- Ir8 Sc1 Y3 (R3m, #160): r2SCAN absorption of a small sphere in water (400 to 700 nm) 9.5 μm²/μm³, absorption of a small sphere in water (700 to 1350 nm) 3.1 μm²/μm³
- zinc oxide (F4̄3m, #216): HISS calculated band gap 3.35 eV; vs observed: band gap = 3.27 eV (zinc blende)
- HfS2 on MoSSe: r2SCAN+rVV10 with HSE06 band edges (remark: this method failed a lab check: barrier for holes) hole barrier from the lower sheet into the upper 1.262 eV
- CaMoSe4 (I41/a): PET-MAD-S 1.6 (machine-learned potential) bulk modulus 38 GPa
- aluminum (Pm3̄n, #223): HSE06 (remark: doubtful: the k-mesh, or the interpolation on it, may be too coarse) density of states within about 0.2 eV of the Fermi level 0.297 states/eV per atom
- F11 Hf2 Y1 (Ibam, #72): r2SCAN rms displacement at 298 K (F, a) 0.111 Å, rms displacement at 298 K (F, b) 0.121 Å, rms displacement at 298 K (F, c) 0.153 Å
- Au1 Ba2 Li1 O4 (P4/mmm, #123): SevenNet-l3i5 (machine-learned potential) lowest optical phonon at the zone centre (negative if imaginary) 66.41 cm⁻¹
- Cs2Sb4S7 (P21/c): r2SCAN+rVV10 mean Bader charge (Cs) 0.82 e, mean Bader charge (Sb) 1.19 e, mean Bader charge (S) -0.91 e
- Bi6 O12 Te1 (R3̄, #148), conduction-band electrons: HSE06 with spin–orbit coupling Seebeck coefficient at 600 K (doping 1e+18 per cm³) -686 μV/K, Seebeck coefficient at 600 K (doping 1e+19 per cm³) -488 μV/K, Seebeck coefficient at 600 K (doping 1e+20 per cm³) -289 μV/K, Seebeck coefficient at 600 K (doping 1e+21 per cm³) -96 μV/K
- Ag2 Ge1 La2 Si1 (P6̄m2, #187): r2SCAN field gradient Vzz (La) -0.84 ×10²¹ V/m², field gradient's asymmetry (La) 0.00, quadrupole coupling size (La) 4.18 MHz, highest NQR line (La) 0.896 MHz, field gradient Vzz (Ge) -3.75 ×10²¹ V/m², field gradient's asymmetry (Ge) 0.00
- Cl4 In1 V1 (C2/c, #15): HSE06 calculated least direct gap 1.69 eV
- magnesium silicon phosphide (Pna2₁, #33), Mg-site Al (Al_Mg), in the growth regime where the defect forms most readily: r2SCAN with HSE06 band edges formation energy with Fermi level in mid gap 0.27 eV
- Fe6 Ge6 Ti1 (101̄0) (P6/mmm, #191), terminated by 2 Ge over 4 Fe and, on the other side, terminated by TiFe₂Ge₂ over 2 Ge: r2SCAN mean surface energy 1.48 J/m², mean tensile surface stress averaged over directions 1.4 N/m
- Cs1 H3 Li2 S3 (P2₁/m, #11): r2SCAN r2SCAN gap without the coupling 4.18 eV
- Al1 Ga5 N4 Sb2 (P3m1, #156): HSE06 formation energy -0.30 eV per atom
- Al1 Mn2 Pd8 (C2/m, #12): r2SCAN nearest neighbours (Pd–Al) 2.64 Å, nearest neighbours (Mn–Pd) 2.65 Å
- ordered Ga₀.₇₅Al₀.₂₅N (P4̄3m, #215): HSE06 calculated least direct gap 3.63 eV; vs observed: Ga0.75Al0.25N (alloy, P63mc): band gap = 3.95 eV (film, 106 nm, 300 K, spectroscopic ellipsometry)
- Au1 Ga2 Ti2 (P4/mbm, #127): r2SCAN states at Fermi level with spin-orbit coupling 0.40 per eV per atom
- amorphous Al2O3, Mn on Al's site, mean over sites: r2SCAN (remark: the same calculation in HSE06 failed its lab check; a learned potential made the glass) transition level above valence band (+2/+1) -0.47 eV, transition level above valence band (+1/0) 0.91 eV, transition level above valence band (0/-1) 2.58 eV
- Na on Cd2SeTe(110): r2SCAN with HSE06 band edges (remark: this method failed a lab check: a barrier's change between two contacts on one III–V crystal; this method failed a lab check: a barrier's change between two nitrides or other such compounds on Si or Ge) electron barrier 0.11 eV, hole barrier 0.98 eV
- diyttrium carbide (Fd3̄m, #227): r2SCAN interband ε2 (0.5 eV) 14, interband ε2 (0.75 eV) 20, interband ε2 (1 eV) 14, interband ε2 (1.25 eV) 8.4, interband ε2 (1.5 eV) 8.9, interband ε2 (2 eV) 11
- Al5 As3 Ga2 P4 (R3m, #160): r2SCANh calculated band gap 1.97 eV
- Cs1 Pr1 S2 (R3̄m, #166), H at an interstitial site (Hᵢ): DD-RSH-CAM (remark: 4f levels left out) transition level above valence band (+1/-1) 2.58 eV, transition level below conduction band (+1/-1) 1.13 eV
- Zn4Ga7Al (P-3m1): r2SCAN electrons per atom (filled shells, Al 3p) 1.9, band centre from the Fermi level (filled shells, Al 3p) -4.89 eV
- HfTiSe4 (Cm): PBEsol+DMFT largest lasting moment of a d shell in the paramagnet 0.053 μB, largest instantaneous moment of a d shell 1.455 μB
- Cd1 Mg1 Se4 Zn2 (I4̄2m, #121): vdW-DF2 formation energy -0.88 eV per atom
- BaCaS2 (P63/mmc): r2SCAN+rVV10 shear modulus 31.2 GPa, Young's modulus 78.2 GPa, Poisson ratio 0.25, density 3.69 g/cm³, hydrostatic bulk modulus 52.6 GPa, universal anisotropy index 0.17
- SrHf₀.₈₇₅Zr₀.₁₂₅O₃ (I4/mcm, #140), disordered solid solution: r2SCAN (remark: The cell didn't keep the structure that is given, since the atoms of one kind of site moved 0.35 Å together, so its values are those of a distorted form) mean lengths of the given structures bonds (Hf–O) 2.08 Å, mean lengths of the given structures bonds (Zr–O) 2.09 Å
- Br8 K3 Ni1 Rb3 (R3̄m, #166): r2SCAN+U+rVV10 effective density of valence states at 300 K 8.1e+20 per cm³, distance to the next valence band of its spin 0.00 eV, distance to the valence top of the other spin 0.12 eV
- Al2 As4 Ba2 Ca1 (C2/m, #12), Ba-site K (K_Ba), in the growth regime where the defect forms most readily: r2SCAN+rVV10 with HSE06 band edges formation energy with Fermi level at valence band top (charge 0) 0.32 eV, formation energy with Fermi level at valence band top (charge -1) 0.36 eV
- Ac2HfO2N2 (I4/mmm): r2SCAN with spin–orbit coupling valence spin splitting 0.00 meV, valence spin splitting coefficient α 0.00 eV Å, conduction spin splitting 0.00 meV, conduction spin splitting coefficient α 0.00 eV Å
- Cu2V7S12 (P-1): r2SCAN electrons per atom (filled shells, Cu 3d) 9.6, band centre from the Fermi level (filled shells, Cu 3d) -2.39 eV, electrons per atom (filled shells, V 3d) 3.7, band centre from the Fermi level (filled shells, V 3d) -2.28 eV, electrons per atom (filled shells, S 3p) 4.7, band centre from the Fermi level (filled shells, S 3p) -3.85 eV